Within r²SCAN+rVV10, C12H11N3OS [P-1, triclinic] is found to have a computed Eg^dir of 2.27 eV.

Within r²SCAN+U, FrMo2O8V [P-3m1, trigonal] is found to have an absolute local spin moment on V including SOC of 1.47 Bohr magnetons.

Experiment gives GaS (P63/mmc) a band gap of 2.53 eV (beta polytype, hexagonal, 300 K, photomodulated reflectance). beta-GaS [P63/mmc] was studied in DFT-LDA, where its computed maximum gap around the Fermi energy equals 1.484 eV and its computed energy gap between occupied and unoccupied states equals 1.484 eV.

Within r2SCAN meta-GGA, the Rh(3d) photoemission peak of AgF6Rh [P-1, triclinic] (reference: rhodium, in space group 225) is found to have an initial-state shift of 1.48 eV.

In2Li2S6Si [Cc, monoclinic] was studied in DFT (PBEsol), where its Debye temperature (elastic) equals 270.9 K.

Within optB86b-vdW, Al2Mo [P6422, hexagonal] is found to have an electronic density of states near the Fermi level (within about 0.2 eV) of 0.772 states/eV per atom.

Within r2SCAN meta-GGA, Ag3CuZn4 [P4/mmm, tetragonal] (remark: doubtful) is found to have a unit-cell parameter c of 13.27 Å.

1T-Li2NiO2 was studied in BLYP, where its net spin moment equals 0.40 Bohr magnetons per atom.